- Ir7Zn5B3 (space group Pmma): r²SCAN cell volume per atom 12 Å³ per atom
- Pr2CdSi2 (space group #127): r²SCAN cell volume per atom 24 Å³ per atom
- Sc2AlN3 (space group #139), +2.25% uniaxial deformation along [001]: HSE06 cell volume per atom 11 Å³ per atom
- TaRu2In (space group #225): PBEsol cell volume per atom 16 Å³ per atom
- zabuyelite (Li2CO3) (space group C2/c): optB86b-vdW cell volume per atom 10 Å³ per atom [measured: volume = 9.74 Å³/atom (diffraction)]
- CoCr2SnO6 (space group R3): HISS cell volume per atom 10 Å³ per atom
- TiSn2S4Se2 (space group P-3m1): r2SCAN+rVV10 cell volume per atom 23 Å³ per atom
- Na2TlInBr4 (space group #10): PBEsol cell volume per atom 30 Å³ per atom
- Sc2Co3Ga (space group R-3m), at 10 GPa: r²SCAN cell volume per atom 13 Å³ per atom
- Ca2HoUO6 (space group #146): r2SCAN+U cell volume per atom 15 Å³ per atom
- α-quartz silica (space group #152): PET-OMat-S (machine-learned potential) cell volume per atom 13 Å³ per atom [measured: volume = 12.58 Å³/atom (diffraction)]
- IrAl2 (space group Pnma): r²SCAN cell volume per atom 15 Å³ per atom